| crystal | symmetry | case | method | remark | result | lab value |
|---|---|---|---|---|---|---|
| Ga₃In₃As₄Sb₂ | P3m1 | - | PBEsol | - | E_form -0.2 eV atom⁻¹ | - |
| BiAgCuF₈ | Cm | -2.25% strain applied along the [100] axis | v2-sregTM | - | magnetic moment 0.1 Bohr magnetons per atom | - |
| InSb₄Te₇ | P3̄m1 | - | r²SCAN+rVV10 | - | N(EF) including spin-orbit coupling 0.27 per eV per atom | - |
| FeAcN₂ | P3₁21 | - | r2SCAN | - | AFM–PM transition temperature TN 1530 K; mean-field transition temperature TMF 2270 K; Weiss constant θ -2000 K; total magnon bandwidth W_mag 316 meV; spin-wave velocity along the fastest direction 110 km/s | - |
| In₂Cd₂Zn₃S₈ | F222 | -1.2% (001) biaxial strain | HSE06 | without LO-TO splitting | highest-frequency Γ mode without LO–TO splitting 339 cm^-1 | - |
| Hg₃AsS₄Cl | P6₃mc | - | r²SCAN+rVV10 | - | E_form -0.3 eV atom⁻¹ | - |
| GaNb₂AlSb₂ | P4̄m2 | - | HSE06 | - | elastic stiffness coefficient c33 237.8 GPa; elastic stiffness coefficient c44 97.07 GPa; Hill-averaged Poisson ratio 0.229; speed of sound (longitudinal, polycrystalline) 5.669 km/s; vt (polycrystal) 3.363 km/s; Debye temperature from elastic constants 414.4 K | - |
| AlIn₃Sb₄ | P4̄3m | hole transport | r²SCAN + spin-orbit coupling | The undoped crystal's own electrons and holes change the coefficient by 10 μV/K or more up to 10¹⁸ per cm³ at 600 K and up to 10¹⁹ at 900 K, and the second set's often at heavier doping and lower temperature too. Those values, of which some even have their sign reversed, hang on the gap, and on giving electrons and holes the same relaxation time. r2SCAN usually makes a gap too narrow. HSE06 gives these bands a gap of 0.60 eV | thermoelectric power (TEP) at 600 K with doping of 1e+18 per cubic centimetre 436 μV K⁻¹; thermoelectric power (TEP) at 600 K with doping of 1e+19 per cubic centimetre 322 μV K⁻¹; thermoelectric power (TEP) at 600 K with doping of 1e+20 per cubic centimetre 149 μV K⁻¹; thermoelectric power (TEP) at 600 K with doping of 1e+21 per cubic centimetre 57 μV K⁻¹ | - |
| C₁₀H₈Br₂Fe | P2₁ | - | r²SCAN+rVV10 | - | m*h (5° off [101̄]) 34 m_0; hole eff. mass (b direction) 47 m_0 | - |
| Nb₂Ta₃ | I4/mmm | - | PET-OMat-S (machine-learned potential) | - | E_form 0.0 eV atom⁻¹ | - |
| La2Zn2O5 | Pnma | interstitial O, in the growth that favours it most | r²SCAN with HSE06 band edges | further charges may be stable | defect formation energy ΔHD,q (q = 0, EF = EV) 2.01 eV; defect formation energy ΔHD,q (q = -1, EF = EV) 2.20 eV; defect formation energy ΔHD,q (q = -2, EF = EV) 2.41 eV | - |
| MgCu2-type Ru₂Th (111) surface | - | outermost layer a half layer of Th, subsurface Ru | r2SCAN | - | workfunction 3.4 eV | - |
| VCu₃O₆ | C2/c | - | r2SCAN | the magnetic order is undecided | max. atomic moment 0.57 μ_B; magnetic polarization J 0.00 T | - |
| Ga₂In₅AsSb₆ | R3m | - | PET-OMat-S (machine-learned potential) | - | shear modulus (VRH average) 19.32 GPa; Young's modulus (Voigt–Reuss–Hill average) 49.60 GPa; elastic stiffness coefficient c11 67.22 GPa; elastic stiffness coefficient c12 26.15 GPa; elastic stiffness coefficient c13 19.52 GPa; elastic stiffness coefficient c33 79.82 GPa | - |
| Zn₂Au₂ZrMg | P3̄m1 | - | r2SCAN | - | mean Bader basin volume V_Bader of Mg 6.1 Å3; mean Bader basin volume V_Bader of Zr 15.0 Å3; mean Bader basin volume V_Bader of Au 26.9 Å3; mean Bader basin volume V_Bader of Zn 15.3 Å3 | - |
| trirutile Ta₂NiO₆ | - | - | HSEsol | - | static k value 27 | static permittivity = 25 (ceramic, microwave frequency) |
| CrCuO₄ | P1̄ | - | Boltzmann equation in r²SCAN+U | - | wave-like tunneling fraction of the lattice thermal conductivity at 300 K from the Boltzmann transport equation with r2SCAN+U 6.28 %; mean phonon Γ/ω at 300 K (r2SCAN+U BTE) 2.33 % | - |
| Mo₆GeSi | Pm3̄ | - | r2SCAN | - | C11 481 GPa; C12 148 GPa; C44 117 GPa | - |
| 9R-RuBaO₃ | R3̄m | - | r²SCAN+D3(BJ) | - | density of states within about 0.4 eV of the Fermi energy 0.588 states/eV per atom | - |
| La3CuSnSe7 | P63 | Sn vacancy, in the growth that favours it most | r²SCAN+rVV10 with HSE06 band edges | further charges may be stable | defect formation energy ΔHD,q (q = 0, EF = EV) 2.41 eV; defect formation energy ΔHD,q (q = -1, EF = EV) 3.82 eV; defect formation energy ΔHD,q (q = -2, EF = EV) 4.61 eV; defect formation energy ΔHD,q (q = -4, EF = EV) 7.26 eV | - |
| RbUB₂O₆ | R3̄ | - | r²SCAN+U | - | conduction-band effective mass parallel to the ab plane 1.6 m_0; effective mass of electrons along the crystallographic c axis 9.1 m_0 | - |
| Hg₃Bi₂S₂Cl₈ | C2/m | - | r²SCAN+D4 | - | mean atomic volume 27 Å3/atom | volume = 26.40 Å³/atom (293 K, diffraction) |
| MoN2F4 | P-1 | at 4 GPa | vdW-DF2 | - | lowest zone-center optical phonon frequency (negative if imaginary) 43.46 cm^-1 | - |
| CuSrSeF | P4/nmm | -1% strain applied along the [110] axis | r2SCAN | - | lowest zone-center optical phonon frequency (negative if imaginary) 41.29 cm^-1 | - |